In2GaAs3 in I4/mmm by HSE06 -> density of states N(E) averaged over approximately EF ± 0.2 eV 0.470 states/eV per atom
tetrabasic lead sulfate (Pb5SO8), biaxial ε∥ = -2%, (001) plane by PBEsol -> lattice parameter a 7.198 Å, b lattice parameter 11.43 Å, unit-cell parameter c 11.77 Å, ρ 8.202 g/cc, ⟨dNN⟩ 1.978 Å, shortest bond length from S to its first coordination sphere 1.490 Å; vs observed: Pb5SO8 (P21/c): a = 7.297, b = 11.698, c = 11.498 Å (diffraction, on the paper's own axes); unstrained Pb5SO8 (P21/c): density 8.15 g/cm³
Al2SeS in Pmn21 by LDA -> theoretical electronic band gap 1.62 eV
SrRuB in No. 129 by r²SCAN -> energy below which phonons contribute half of the electrical resistivity at 77 K 12 meV
In2Te3 in Cm by r2SCAN+rVV10 -> exfoliation energy 17.1 meV/Å², E_exf per atom 55 meV atom⁻¹, work function difference ΔΦ between the two faces of the monolayer 0.23 eV
LaYV2O8 in No. 119 by r²SCAN -> phonon free energy at 50 K 70 meV atom⁻¹, phonon free energy at 100 K 68 meV atom⁻¹, phonon free energy at 200 K 58 meV atom⁻¹, phonon free energy at 298 K 41 meV atom⁻¹, phonon free energy at 600 K -48 meV atom⁻¹, phonon free energy at 1000 K -220 meV atom⁻¹
Sc2MnVO6 in R3 by r²SCAN -> highest spin moment of any atom 4.004 μ_B
HfTiS2Se2 in No. 164, biaxial ε∥ = -0.5%, (0001) plane by MN15-L -> density of states N(E) averaged over approximately EF ± 0.2 eV 0.178 states/eV per atom
Fm-3m AgCl(110) on Ia-3 Y2O3(110) by r2SCAN+rVV10 -> work of separation W_sep 1.31 J/m^2, shortest interatomic distance across the interface 2.18 Å, potential step due to the interface dipole 2.47 eV
CaLa4Te5 in No. 139 by r²SCAN -> energy below which phonons contribute half of the electrical resistivity at 77 K 8.4 meV
Cs2SeI4 in No. 139 by PBEsol -> lowest zone-center optical phonon frequency (negative if imaginary) 14.36 1/cm, average high-frequency dielectric constant 4.054, directionally averaged long-wavelength refractive index 2.014
NaLi2CuBr4 in I-42m, Mg on Li's site by HSE06 (remark: further charges may be stable) -> (-/+) charge transition level above the VBM 3.25 eV, (-/+) charge transition level below the CBM 0.78 eV